Calculated properties

formula  space group  measured  method  result
O<sub>6</sub>PtSrTe  P312  -  r2SCAN  isochoric heat capacity (50 K) 28.8 J/(mol K); isochoric heat capacity (100 K) 68.4 J/(mol K); isochoric heat capacity (200 K) 127.8 J/(mol K); isochoric heat capacity (298 K) 165.6 J/(mol K); isochoric heat capacity (600 K) 206.1 J/(mol K); isochoric heat capacity (1000 K) 217.8 J/(mol K)
Al<sub>2</sub>InN<sub>3</sub>  Cmc2<sub>1</sub>  -  r2SCAN  isochoric heat capacity (50 K) 10.2 J/(mol K); isochoric heat capacity (100 K) 30.0 J/(mol K); isochoric heat capacity (200 K) 69.6 J/(mol K); isochoric heat capacity (298 K) 98.4 J/(mol K); isochoric heat capacity (600 K) 132.6 J/(mol K); isochoric heat capacity (1000 K) 143.4 J/(mol K)
zinc aluminate spinel (ZnAl2O4)  Fd-3m  heat capacity 119.36 J/(mol K) (298 K)  r2SCAN  isochoric heat capacity (50 K) 7.0 J/(mol K); isochoric heat capacity (100 K) 29.4 J/(mol K); isochoric heat capacity (200 K) 82.6 J/(mol K); isochoric heat capacity (298 K) 117.6 J/(mol K); isochoric heat capacity (600 K) 156.8 J/(mol K); isochoric heat capacity (1000 K) 168.0 J/(mol K)
NiPtSi<sub>2</sub>  P2<sub>1</sub>/m  -  r2SCAN  isochoric heat capacity (50 K) 18.8 J/(mol K); isochoric heat capacity (100 K) 47.6 J/(mol K); isochoric heat capacity (200 K) 78.0 J/(mol K); isochoric heat capacity (298 K) 88.8 J/(mol K); isochoric heat capacity (600 K) 96.8 J/(mol K); isochoric heat capacity (1000 K) 98.8 J/(mol K)
barium diselenide (BaSe2)  C2/c  -  r²SCAN+rVV10  isochoric heat capacity (50 K) 39.3 J/(mol K); isochoric heat capacity (100 K) 60.3 J/(mol K); isochoric heat capacity (200 K) 70.5 J/(mol K); isochoric heat capacity (298 K) 72.9 J/(mol K); isochoric heat capacity (600 K) 74.4 J/(mol K); isochoric heat capacity (1000 K) 74.7 J/(mol K)
ordered CaTe<sub>0.5</sub>Se<sub>0.25</sub>S<sub>0.25</sub>  P2/m  -  r²SCAN+rVV10  isochoric heat capacity (50 K) 15.8 J/(mol K); isochoric heat capacity (100 K) 34.0 J/(mol K); isochoric heat capacity (200 K) 45.0 J/(mol K); isochoric heat capacity (298 K) 47.6 J/(mol K); isochoric heat capacity (600 K) 49.2 J/(mol K); isochoric heat capacity (1000 K) 49.6 J/(mol K)
Ag2MnAlTe4  I-4  -  r²SCAN+rVV10  isochoric heat capacity (50 K) 95.2 J/(mol K); isochoric heat capacity (100 K) 148.8 J/(mol K); isochoric heat capacity (200 K) 182.4 J/(mol K); isochoric heat capacity (298 K) 191.2 J/(mol K); isochoric heat capacity (600 K) 197.6 J/(mol K); isochoric heat capacity (1000 K) 198.4 J/(mol K)
Ge<sub>2</sub>InLa<sub>2</sub>  P4/mbm  -  r2SCAN  isochoric heat capacity (50 K) 62.0 J/(mol K); isochoric heat capacity (100 K) 101.0 J/(mol K); isochoric heat capacity (200 K) 118.0 J/(mol K); isochoric heat capacity (298 K) 121.5 J/(mol K); isochoric heat capacity (600 K) 124.0 J/(mol K); isochoric heat capacity (1000 K) 124.5 J/(mol K)
chalcopyrite BeSiAs2  I-42d  -  r2SCAN  isochoric heat capacity (50 K) 14.8 J/(mol K); isochoric heat capacity (100 K) 37.6 J/(mol K); isochoric heat capacity (200 K) 66.8 J/(mol K); isochoric heat capacity (298 K) 81.2 J/(mol K); isochoric heat capacity (600 K) 94.4 J/(mol K); isochoric heat capacity (1000 K) 97.6 J/(mol K)
Mg<sub>3</sub>O<sub>14</sub>P<sub>2</sub>Pb<sub>3</sub>Te  P321  -  r2SCAN  isochoric heat capacity (50 K) 113 J/(mol K); isochoric heat capacity (100 K) 205 J/(mol K); isochoric heat capacity (200 K) 331 J/(mol K); isochoric heat capacity (298 K) 412 J/(mol K); isochoric heat capacity (600 K) 515 J/(mol K); isochoric heat capacity (1000 K) 550 J/(mol K)
iron(III) arsenate (FeAsO4)  P-1  FeAsO4 (phase not stated): heat capacity 117.05 J/(mol K) (298 K)  r²SCAN+U  isochoric heat capacity (50 K) 16.8 J/(mol K); isochoric heat capacity (100 K) 45.0 J/(mol K); isochoric heat capacity (200 K) 84.6 J/(mol K); isochoric heat capacity (298 K) 107.4 J/(mol K); isochoric heat capacity (600 K) 135.0 J/(mol K); isochoric heat capacity (1000 K) 144.0 J/(mol K)
CoRb<sub>2</sub>Se<sub>2</sub>  Ibam  -  r²SCAN+rVV10  isochoric heat capacity (50 K) 64.5 J/(mol K); isochoric heat capacity (100 K) 99.0 J/(mol K); isochoric heat capacity (200 K) 117.0 J/(mol K); isochoric heat capacity (298 K) 121.0 J/(mol K); isochoric heat capacity (600 K) 124.0 J/(mol K); isochoric heat capacity (1000 K) 124.5 J/(mol K)
Ba<sub>2</sub>CoO<sub>6</sub>Sb  I4/mmm  -  r²SCAN+U  isochoric heat capacity (50 K) 37 J/(mol K); isochoric heat capacity (100 K) 99 J/(mol K); isochoric heat capacity (200 K) 172 J/(mol K); isochoric heat capacity (298 K) 206 J/(mol K); isochoric heat capacity (1000 K) 245 J/(mol K)
CaS<sub>4</sub>Sc<sub>2</sub>  Pnma  -  r2SCAN  isochoric heat capacity (50 K) 28.0 J/(mol K); isochoric heat capacity (100 K) 86.1 J/(mol K); isochoric heat capacity (200 K) 141.4 J/(mol K); isochoric heat capacity (298 K) 158.2 J/(mol K); isochoric heat capacity (600 K) 170.1 J/(mol K); isochoric heat capacity (1000 K) 172.9 J/(mol K)
strontium monoxide (SrO)  P6<sub>3</sub>/mmc  SrO (Fm-3m): heat capacity 45 J/(mol K) (298.15 K, evaluated compilation)  r2SCAN  isochoric heat capacity (50 K) 8.8 J/(mol K); isochoric heat capacity (100 K) 24.4 J/(mol K); isochoric heat capacity (200 K) 39.6 J/(mol K); isochoric heat capacity (298 K) 44.6 J/(mol K); isochoric heat capacity (600 K) 48.4 J/(mol K); isochoric heat capacity (1000 K) 49.4 J/(mol K)
CaNiO<sub>7</sub>P<sub>2</sub>  P-1  -  r²SCAN+U  isochoric heat capacity (50 K) 24 J/(mol K); isochoric heat capacity (100 K) 73 J/(mol K); isochoric heat capacity (200 K) 141 J/(mol K); isochoric heat capacity (298 K) 180 J/(mol K); isochoric heat capacity (600 K) 236 J/(mol K); isochoric heat capacity (1000 K) 258 J/(mol K)
BeCu<sub>2</sub>GeS<sub>4</sub>  I-42m  -  r2SCAN  isochoric heat capacity (50 K) 39.2 J/(mol K); isochoric heat capacity (100 K) 88.0 J/(mol K); isochoric heat capacity (200 K) 148.0 J/(mol K); isochoric heat capacity (298 K) 172.0 J/(mol K); isochoric heat capacity (600 K) 192.0 J/(mol K); isochoric heat capacity (1000 K) 196.8 J/(mol K)
CeRbSe<sub>2</sub>  R-3m  -  r²SCAN+rVV10  isochoric heat capacity (50 K) 49.6 J/(mol K); isochoric heat capacity (100 K) 81.2 J/(mol K); isochoric heat capacity (200 K) 94.4 J/(mol K); isochoric heat capacity (298 K) 97.2 J/(mol K); isochoric heat capacity (600 K) 99.2 J/(mol K); isochoric heat capacity (1000 K) 99.6 J/(mol K)
InAlSeS2  Cmc21  -  r²SCAN+rVV10  isochoric heat capacity (50 K) 32.0 J/(mol K); isochoric heat capacity (100 K) 66.0 J/(mol K); isochoric heat capacity (200 K) 99.5 J/(mol K); isochoric heat capacity (298 K) 111.5 J/(mol K); isochoric heat capacity (600 K) 121.0 J/(mol K); isochoric heat capacity (1000 K) 123.5 J/(mol K)
F<sub>6</sub>SiV  R-3  -  r²SCAN+U  isochoric heat capacity (50 K) 20.8 J/(mol K); isochoric heat capacity (100 K) 57.6 J/(mol K); isochoric heat capacity (200 K) 115.2 J/(mol K); isochoric heat capacity (298 K) 148.0 J/(mol K); isochoric heat capacity (600 K) 183.2 J/(mol K); isochoric heat capacity (1000 K) 193.6 J/(mol K)
AgHg<sub>2</sub>InS<sub>4</sub>  I-42m  -  r²SCAN+rVV10  isochoric heat capacity (50 K) 81.6 J/(mol K); isochoric heat capacity (100 K) 127.2 J/(mol K); isochoric heat capacity (200 K) 172.0 J/(mol K); isochoric heat capacity (298 K) 186.4 J/(mol K); isochoric heat capacity (600 K) 196.0 J/(mol K); isochoric heat capacity (1000 K) 198.4 J/(mol K)
Na3OsH7  P42/mnm  -  r2SCAN  isochoric heat capacity (50 K) 40 J/(mol K); isochoric heat capacity (100 K) 77 J/(mol K); isochoric heat capacity (200 K) 116 J/(mol K); isochoric heat capacity (298 K) 145 J/(mol K); isochoric heat capacity (600 K) 202 J/(mol K); isochoric heat capacity (1000 K) 238 J/(mol K)
Ruddlesden-Popper F<sub>7</sub>K<sub>3</sub>Zn<sub>2</sub>  -  -  r2SCAN  isochoric heat capacity (50 K) 67 J/(mol K); isochoric heat capacity (100 K) 164 J/(mol K); isochoric heat capacity (200 K) 245 J/(mol K); isochoric heat capacity (298 K) 271 J/(mol K); isochoric heat capacity (600 K) 292 J/(mol K); isochoric heat capacity (1000 K) 296 J/(mol K)
C<sub>3</sub>H<sub>10</sub>Mn<sub>2</sub>N<sub>2</sub>Se<sub>2</sub>  Cmc2<sub>1</sub>  -  r²SCAN+rVV10  isochoric heat capacity (50 K) 63 J/(mol K); isochoric heat capacity (100 K) 118 J/(mol K); isochoric heat capacity (200 K) 169 J/(mol K); isochoric heat capacity (298 K) 205 J/(mol K); isochoric heat capacity (600 K) 296 J/(mol K); isochoric heat capacity (1000 K) 365 J/(mol K)
Y3SnC  Pm-3m  -  r2SCAN  isochoric heat capacity (50 K) 39.5 J/(mol K); isochoric heat capacity (100 K) 76.0 J/(mol K); isochoric heat capacity (200 K) 103.5 J/(mol K); isochoric heat capacity (298 K) 113.5 J/(mol K); isochoric heat capacity (600 K) 121.5 J/(mol K); isochoric heat capacity (1000 K) 123.5 J/(mol K)
diiron phosphide (Fe2P)  P-62m  heat capacity 74.99 J/(mol K) (298 K)  r2SCAN  isochoric heat capacity (50 K) 9.0 J/(mol K); isochoric heat capacity (100 K) 31.5 J/(mol K); isochoric heat capacity (200 K) 56.4 J/(mol K); isochoric heat capacity (298 K) 65.4 J/(mol K); isochoric heat capacity (600 K) 72.3 J/(mol K); isochoric heat capacity (1000 K) 73.8 J/(mol K)
Ni3Sn-type Ni<sub>3</sub>Zr  -  -  r2SCAN  isochoric heat capacity (50 K) 17.2 J/(mol K); isochoric heat capacity (100 K) 55.6 J/(mol K); isochoric heat capacity (200 K) 84.8 J/(mol K); isochoric heat capacity (298 K) 92.8 J/(mol K); isochoric heat capacity (600 K) 98.0 J/(mol K); isochoric heat capacity (1000 K) 99.2 J/(mol K)
Mn<sub>2</sub>O<sub>5</sub>V  C2/c  -  r²SCAN+U  isochoric heat capacity (50 K) 22.4 J/(mol K); isochoric heat capacity (100 K) 64.8 J/(mol K); isochoric heat capacity (200 K) 122.4 J/(mol K); isochoric heat capacity (298 K) 151.2 J/(mol K); isochoric heat capacity (600 K) 183.2 J/(mol K); isochoric heat capacity (1000 K) 193.6 J/(mol K)
Ca<sub>2</sub>HfMoO<sub>6</sub>  P2<sub>1</sub>/c  -  r²SCAN+U  isochoric heat capacity (50 K) 26 J/(mol K); isochoric heat capacity (100 K) 83 J/(mol K); isochoric heat capacity (200 K) 161 J/(mol K); isochoric heat capacity (298 K) 198 J/(mol K); isochoric heat capacity (600 K) 234 J/(mol K); isochoric heat capacity (1000 K) 243 J/(mol K)
Cl<sub>4</sub>Cs<sub>2</sub>I<sub>2</sub>Pd  I4/mmm  -  r²SCAN+rVV10  isochoric heat capacity (50 K) 122.4 J/(mol K); isochoric heat capacity (100 K) 172.8 J/(mol K); isochoric heat capacity (200 K) 206.1 J/(mol K); isochoric heat capacity (298 K) 215.1 J/(mol K); isochoric heat capacity (600 K) 222.3 J/(mol K); isochoric heat capacity (1000 K) 223.2 J/(mol K)
barium pyroborate (Ba2B2O5)  P-1  -  r2SCAN  isochoric heat capacity (50 K) 44.1 J/(mol K); isochoric heat capacity (100 K) 86.4 J/(mol K); isochoric heat capacity (200 K) 127.8 J/(mol K); isochoric heat capacity (298 K) 152.1 J/(mol K); isochoric heat capacity (600 K) 192.6 J/(mol K); isochoric heat capacity (1000 K) 210.6 J/(mol K)
AsInS<sub>3</sub>  Pnma  -  r²SCAN+rVV10  isochoric heat capacity (50 K) 33.5 J/(mol K); isochoric heat capacity (100 K) 70.0 J/(mol K); isochoric heat capacity (200 K) 104.0 J/(mol K); isochoric heat capacity (298 K) 114.5 J/(mol K); isochoric heat capacity (600 K) 122.0 J/(mol K); isochoric heat capacity (1000 K) 123.5 J/(mol K)